First-principles data

When MgSeO$_{3}$(001) (space group Pnma) is calculated with r²SCAN+rVV10, the γ$_{surf}$ is 0.5 J m⁻².
We ran PET-MAD-S 1.6 (machine-learned potential) on K$_{2}$NaLiSe$_{2}$ (space group P$\bar{4}$m2) and found that its average κ$_{L}$ at room temperature is 1.347 W m-1 K-1, its 300 K lattice thermal conductivity (LTC) transverse to the c axis is 1.486 W m-1 K-1, its c-axis component of the lattice thermal conductivity tensor at room temperature is 1.068 W m-1 K-1 and its isotopically pure lattice thermal conductivity κ$_{pure}$ at room temperature, averaged over x, y and z is 1.357 W m-1 K-1.
We ran AM05 on MgHg$_{2}$Be$_{2}$Se$_{5}$ (space group I$\bar{4}$m2) (remark: doubtful: it includes the strain energy of another functional's geometry) and found that its E$_{form}$ is -0.6 eV per atom.
When melt-quenched amorphous TeO$_{2}$ is calculated with HSE06 (remark: a learned potential made the glass), the calculated E$_{g}$ including band tails is 3.92 eV.
When a neutral Ca vacancy in orthorhombic CaTiO3 (space group Pnma) (Ca-rich) is calculated with r2SCAN, the net moment change is 0.0 Bohr magnetons.
We ran r²SCAN+rVV10 on cubic C(110) deposited on foordite SnNb$_{2}$O$_{6}$(100) and found that its shortest interatomic distance across the interface is 2.26 Å.
When a H$_{\mathrm{i}}$ center in AlSiO$_{3}$ (space group P$\bar{3}$1m) (at the chemical potential limit most favorable to the defect) is calculated with r²SCAN with HSE06 band edges, the formation energy in the +1 charge state with the Fermi level at the valence band maximum is -0.75 eV, the formation energy in the 0 charge state with the Fermi level at the valence band maximum is 3.24 eV, the formation energy in the -1 charge state with the Fermi level at the valence band maximum is 6.61 eV, the formation energy in the -2 charge state with the Fermi level at the valence band maximum is 13.44 eV and the formation energy in the -3 charge state with the Fermi level at the valence band maximum is 20.65 eV.
When ZrZn$_{16}$ (space group Cmcm) is calculated with r2SCAN, the Zr 4d projected DOS at the Fermi level (states/eV per Zr atom) is 0.79 and the Zn 3d projected DOS at the Fermi level (states/eV per Zn atom) is 0.006.
When fluorite-type PtGa$_{2}$ is calculated with r2SCAN, the relative energy of the rutile phase is 173 meV/atom.
We ran PBEsol on RbCsSc$_{2}$S$_{4}$ (space group P$\bar{6}$m2) and found that its frequency of the lowest Γ-point optical mode (negative values denote imaginary frequencies) is 56.11 cm⁻¹, its orientationally averaged electronic relative permittivity ε$_{r}$,∞ is 6.008, its n$_{∞}$ (orientational average) is 2.451 and its double refraction (n$_{e}$ − n$_{o}$) is -0.284.
When Ni(ClO$_{4}$)$_{2}$ (space group R$\bar{3}$) is calculated with r²SCAN+rVV10, the average on-site harmonic force constant for nickel is 187 N/m, the average on-site harmonic force constant for chlorine is 1298 N/m and the average on-site harmonic force constant for oxygen is 355 N/m.
We ran HSE06 + SOC on InAlAs (In content 18.75%)/Ge on a (110) GaAs substrate and found that its valence-band offset (In$_{0.1875}$Al$_{0.8125}$As minus Ge) is -0.979 eV, its calculated band gap of In$_{0.1875}$Al$_{0.8125}$As is 1.779 eV and its calculated band gap of Ge is 0.711 eV.
We ran r2SCAN on Ba$_{2}$SrAl$_{2}$Ge$_{2}$ (space group Immm) and found that its average Bader volume per Ba atom is 31.9 Å3, its average Bader volume per Sr atom is 21.7 Å3, its average Bader volume per Al atom is 20.3 Å3 and its average Bader volume per Ge atom is 42.7 Å3.
When RbCo2RhCl8 (space group R-3) is calculated with r²SCAN+U+rVV10, the CBM effective mass is 16.00 m_e.
We ran r2SCAN on LiAsF$_{6}$ (space group R$\bar{3}$) and found that its position of the strongest infrared absorption band is 676 cm⁻¹, its integrated IR intensity (strongest peak) is 594 km/mol, its total infrared intensity is 2036 km/mol and its largest ω$_{LO}$ among the polar modes is 753 cm⁻¹.
We ran r²SCAN+rVV10 on InBr$_{2}$ (space group Pnna) and found that its convex hull distance ΔE$_{hull}$ is 29 meV/atom, its E$_{coh}$ per atom is 2.76 eV per atom and its crystallographic density D$_{x}$ is 4.40 g/cm^3. In the lab, it shows a density of 4.22 g/cm³ (orthorhombic, 298 K).
When NiP$_{2}$ (space group Pnnm) is calculated with r2SCAN, the Re(ε) at 633 nm is 18 and the Im(ε) at 633 nm is 30.
We ran r2SCAN on Sc$_{6}$Sb$_{3}$As$_{2}$Se (space group C2/m) and found that its free-carrier plasma energy without interband screening is 3.20 eV, its minimum unscreened ħω_p over polarizations is 3.02 eV, its ħω of the lowest plasmon is 16.65 eV, its solar energy absorption of an opaque layer is 59 %, its VLT (10 nm film) is 35 % and its spectral extent of optical hyperbolicity is 0.00 eV.
When NiPd$_{2}$Cd(101) (space group P4/mmm) is calculated with PBEsol, the γ$_{surf}$ is 1.6 J m⁻².
We ran HSE06 on LaTmS$_{3}$ (space group Pnma) (remark: 4f levels left out) and found that its calculated band gap E$_{g}$ is 1.6 eV. Experimentally, LaTmS3 (Pnma) has a band gap of 1.6 eV (diffuse reflectance).
We ran MACE-MPA-0 (machine-learned potential) on Mg$_{2}$Au$_{3}$Ag$_{3}$Hg (space group Cm) and found that its E$_{form}$ is -0.2 eV per atom.
We ran r²SCAN+rVV10 on Cs$_{4}$RbKAs$_{2}$ (space group P$\bar{6}$m2) and found that its mean atoms-in-molecules (AIM) charge on Cs is 0.61 e, its mean atoms-in-molecules (AIM) charge on Rb is 0.67 e, its mean atoms-in-molecules (AIM) charge on K is 0.70 e and its mean atoms-in-molecules (AIM) charge on As is -1.91 e.
We ran LDA+U on GdCu2In (space group Fm-3m) and found that its frequency of the lowest Γ-point optical mode (negative values denote imaginary frequencies) is 109.3 cm⁻¹.
When Ca3InN3 (space group Cmcm) is calculated with r²SCAN + SOC, the spin splitting of the valence band is 0.00 meV, the valence-band spin-splitting coefficient α is 0.00 eV Å, the conduction-band spin splitting is 0.00 meV and the conduction-band spin-splitting coefficient α is 0.00 eV Å.